Ga$_{4}$Au$_{4}$Ca$_{3}$ [Immm]; r2SCAN; width of the hyperbolic frequency range: 0.00 eV; average interband dielectric loss factor ε″ over the 800–2500 nm band: 41
scheelite ytterbium phosphate, 300 K; r2SCAN; phonon thermal conductivity along the a axis: 7.3 W/m-K; κ$_{ph}$ ∥ b: 7.3 W/m-K; lattice thermal conductivity along the c axis: 4.8 W/m-K [observed: YbPO4 (I41/amd): thermal conductivity 11.71 W/(m K) (polycrystal, 98% dense, 293 K, from thermal diffusivity and specific heat)]
AlMgCa$_{2}$ [P4/mmm]; r2SCAN; ΔH$_{f}$: -0.1 eV per atom
Hg$_{3}$O$_{5}$As [P2$_{1}$/c]; r2SCAN; convex hull distance ΔE$_{hull}$: 0.0 meV per atom; atomization energy per atom: 2.85 eV per atom; ρ: 8.76 g/cc; formation enthalpy with spin-orbit coupling: -0.791 eV per atom
Rb$_{2}$C$_{3}$O$_{3}$N$_{3}$H [Cmcm]; r2SCAN; electron effective mass for density of states calculations: 7.2 m_e; CB effective density of states at 300 K: 4.9e+20 per cm³; energy offset of the second conduction band from the first: 0.05 eV; hole effective mass: 9.4 m_e; hole density-of-states effective mass: 13 m_e; hole effective density of states (Nv) at 300 K: 1.1e+21 per cm³
C$_{18}$H$_{30}$Ni$_{2}$O$_{24}$Zn [C2]; r2SCAN+U+rVV10; average volume per atom: 9 Å³ per atom
Ni$_{5}$Co$_{2}$ [C2/c]; r2SCAN; Co 3d PDOS at E$_{F}$ (states/eV/Co atom): 0.82; Ni 3d PDOS at E$_{F}$ (states/eV/Ni atom): 1.07
Fe$_{2}$TbSiC [Cmcm], double counting: fixed, kelvin: 600; PBEsol+DMFT at 600 K with a fixed double counting, paramagnetic (remark: 4f levels left out; 4f moments left out); PM-state E$_{gap}$ (DMFT): 0.0 eV; DMFT mass enhancement: 1.80; γ per formula unit (DMFT): 30.8 mJ/(mol K²); largest screened local moment along one axis from paramagnetic DMFT: 0.60 μB; largest equal-time local moment along one axis in DMFT: 1.85 μB
double perovskite PtCoLa$_{2}$O$_{6}$, (010) facet, 11.6 Å thick; optB88-vdW (remark: doubtful: the gap is so narrow that the bands may be crossed or inverted); calculated electronic band gap: 0.0 eV
BaInSb [Cm]; HSE06; calculated electronic band gap: 0.5 eV
γ2-Al$_{8}$Cr$_{5}$, Sn-for-Al substitution (next to 9 Al and 3 Cr), sublattice concentration 1/16; PBEsol+DMFT; largest screened d-shell local moment in the paramagnetic phase: 0.902 μB; maximum instantaneous local moment of a d shell: 2.215 μB
Rh$_{5}$HfMg$_{2}$B$_{2}$ [P4/mbm]; r2SCAN; unsigned quadrupole coupling constant (QCC) of Hf: 763 MHz; max. NQR freq. (Hf): 164 MHz; zz component of the B electric-field-gradient tensor in its principal axis system: -0.25 ×10²¹ V/m²; asymmetry parameter of the electric field gradient at B: 0.79; unsigned quadrupole coupling constant (QCC) of B: 0.249 MHz; max. NQR freq. (B): 0.137 MHz